Simulation summary

compound; space group; case; measured; method; remark; result
B2 VRu; Pm-3m; -; -; r2SCAN meta-GGA; -; "average linear thermal expansion coefficient at 100 K 4.9 10⁻⁶/K; average linear thermal expansion coefficient at 200 K 7.0 10⁻⁶/K; average linear thermal expansion coefficient at room temperature 7.6 10⁻⁶/K; average linear thermal expansion coefficient at 400 K 7.9 10⁻⁶/K; average linear thermal expansion coefficient at 500 K 8.0 10⁻⁶/K; average linear thermal expansion coefficient at 700 K 8.1 10⁻⁶/K"
SrLa2Se4; I-42d; -; -; r²SCAN+rVV10 shifted to the HSE06 gap; -; "n∞ 2.69; high-frequency dielectric constant 7.23; real refractive index (589 nm) 2.93; birefringence in the long-wavelength limit 0.006; birefringence Δn at 589 nm 0.003; direct absorption edge (α = 1 μm⁻¹) 2.85 eV"
K3SmAc2Te6; C2/m; -; -; r²SCAN+rVV10; 4f levels left out; "energy above the ground-state hull 9 meV/atom; ρ 5.25 g/cc; heat of formation with spin-orbit effects included -1.702 eV per atom"
HfTiCN; R3m; -; -; r2SCAN meta-GGA; -; "unscreened Drude plasma frequency ħω_p 6.17 eV; smallest principal Drude plasma energy ħω_p 6.09 eV; first (lowest) plasmon energy 17.63 eV; fraction of incident sunlight absorbed by an opaque specimen 46 %; daylight transmittance of a 10 nm film 61 %; hyperbolic bandwidth 0.00 eV"
Hf2NiAu3; P4mm; -; -; r2SCAN meta-GGA; metallic, and in good metals electrons carry most of the heat; "bulk-to-shear modulus ratio 2.75; P-wave velocity VP 4.01 km s⁻¹; speed of sound (transverse waves) 1.98 km s⁻¹; mean sound velocity vm 2.23 km s⁻¹; ΘD 256 K; amorphous limit of the lattice thermal conductivity 0.66 W/mK"
cubic TiS2; -; sheared by +4.5% between the [110] and [001] axes; -; GGA-PBEsol; -; lowest zone-center optical phonon frequency (negative if imaginary) 59.95 cm^-1
AgNi2IO6; R3; -; -; r²SCAN+U; -; "effective DOS Nv (T = 300 K) 1.4e+21 per cm³; splitting between the top valence band and the next same-spin band 0.05 eV; energy distance to the opposite-spin VBM 0.05 eV"
Cs3I2F; Cmcm; -; -; r²SCAN+rVV10; -; "number of electrons in occupied 5p states per Cs atom 6.0; occupied Cs 5p band centre relative to the VBM -7.27 eV; number of electrons in occupied 5p states per I atom 5.7; occupied I 5p band centre relative to the VBM -0.90 eV; number of electrons in occupied 2p states per F atom 5.9; occupied F 2p band centre relative to the VBM -2.04 eV"
GaMoSbO6; P42nm; -; -; r²SCAN and HSE06; signs depend on the cell's orientation; "piezoelectric strain coefficient d15 0.3 pC/N; piezoelectric strain coefficient d31 0.0 pC/N; piezoelectric strain coefficient d33 0.0 pC/N"
non-crystalline Se0.6Sb0.4; -; -; -; r2SCAN meta-GGA; a learned potential made the glass; static dielectric constant 27.291
Y3MgAg4; P4/mmm; -; -; r2SCAN meta-GGA; -; "reflectivity at 450 nm 43 %; reflectivity at 550 nm 39 %; reflectivity at 633 nm 51 %; reflectivity at 650 nm 58 %"
Ca5CoO6; C2/m; -; -; r²SCAN+U; -; local magnetic moment on Co 2.67 μ_B
Pt5Ag2Zn; I4/mmm; -; -; r2SCAN meta-GGA; -; "average Bader volume per Pt atom 16.9 Å3; average Bader volume per Ag atom 14.8 Å3; average Bader volume per Zn atom 9.6 Å3"
RbMnNpBr6; P-31c; -; -; r²SCAN+U; -; ΔHf -1.73 eV per atom
manganocolumbite (MnNb2O6); -; -; -; GGA-PBEsol; -; high-frequency dielectric constant 8.18
MgFe2; P63/mmc; -; -; r2SCAN meta-GGA; -; "reflectivity at 450 nm 55 %; reflectivity at 550 nm 56 %; reflectivity at 633 nm 57 %; reflectivity at 650 nm 58 %"
CoPtF6; R-3; -; volume 12.46 Å³/atom (diffraction); r2SCAN meta-GGA; -; volume per atom 12.3 A^3/atom
K2Li2SrF7; C2/m; -; -; r2SCAN meta-GGA; -; "n-type DOS effective mass 10 m₀; effective density of states for electrons at room temperature 8.2e+20 per cm³; hole effective mass 7.8 m₀; hole DOS mass mdh 13 m₀; effective DOS Nv (T = 300 K) 1.1e+21 per cm³; splitting between the top valence band and the next same-spin band 0.00 eV"
Ta3IrGe2C; Fd-3m; -; -; r2SCAN meta-GGA; -; "ρ 14.78 g/cc; cohesive energy 7.14 eV per atom; electronic DOS g(EF) 0.399 per eV per atom"
LaCuHf2N4; Cmcm; 600 K; -; r2SCAN meta-GGA; -; "heat-carrier mean free path (median) 7.2 nm; median group velocity vg of the heat carriers 2.8 km s⁻¹; median relaxation time τ of the heat carriers 2.8 ps"
Cu2PdF6; C2/c; -; -; r²SCAN+U; -; magnetization M 0.00 μB/atom
Cs2Rb6AuIn11; R-3c; -; -; r2SCAN meta-GGA; -; volume per atom 41.4 A^3/atom
C15 ScAl2; -; -; -; r2SCAN meta-GGA; -; "Drude plasma frequency calculated with r2SCAN 4.17 eV; r2SCAN resistivity of a square wire of width 8 nm at room temperature 32.1 micro-ohm cm; phonon contribution to the resistivity at 77 K (Ziman formula, r2SCAN meta-GGA) 1.46 micro-ohm cm; τ_Drude (300 K, r2SCAN) 17.3 fs; temperature coefficient of the phonon-limited resistivity at room temperature in r2SCAN 0.397 % per K; ratio of the largest to the smallest principal resistivity calculated with r2SCAN 1.00"
KNaPrTaO5; P4/nmm; -; -; r2SCAN meta-GGA; -; "vibrational free energy at 50 K 56 meV/atom; vibrational free energy at 100 K 54 meV/atom; vibrational free energy at 200 K 41 meV/atom; vibrational free energy at 298 K 20 meV/atom; vibrational free energy at 600 K -82 meV/atom; vibrational free energy at 1000 K -274 meV/atom"
SrAg2SiSe2S2; C2; -; -; r2SCAN meta-GGA; -; volume per atom 23.6 A^3/atom
Sr2NiSi2; C2/m; -; -; r2SCAN meta-GGA; -; "real part of the relative permittivity at 633 nm 1.6; dielectric loss factor ε″ at 633 nm wavelength 10"
HfGeTe4(010) grown on SrO(100); -; -; -; r²SCAN+rVV10; -; "interfacial work of separation 0.26 J/m²; minimum atom–atom distance between film and substrate 2.57 Å; potential step due to the interface dipole 1.06 eV"
EuCo2As2; I4/mmm; (0 0 1) slab, terminated by a half layer of Eu, with As beneath; -; r2SCAN meta-GGA; -; isotropic part of the surface stress tensor (positive for tension) 1.0 N/m
C12H22Br2; C2/c; -; -; HSE06 hybrid DFT; -; "calculated Eg (direct) 3.59 eV; calculated Eg^SOC 3.59 eV"
Hf4Al2CN; P-3m1; -; -; r2SCAN meta-GGA; -; "energy width of the hyperbolic regime 0.00 eV; chroma in the L*a*b* color space 3; CIE L* 73; CIELAB a* 1; b* -3; minimum principal-axis plasma energy ħω_p,min 3.63 eV"
Pt2Si3(10-10) grown on Pb2ZrTiO6(110) [perovskite (100)]; -; -; -; r²SCAN+rVV10; -; "minimum atom–atom distance between film and substrate 1.68 Å; potential step due to the interface dipole 1.39 eV"
Cu2Cr3VS8; R-3m; -; -; r2SCAN meta-GGA; -; "elastic constant C13 70.25 GPa; elastic constant C33 145.3 GPa; elastic constant C44 18.80 GPa; maximum local spin moment 2.836 μ_B; polycrystalline Poisson's ratio ν (Hill average) 0.365; polycrystalline longitudinal sound velocity 5.767 km s⁻¹"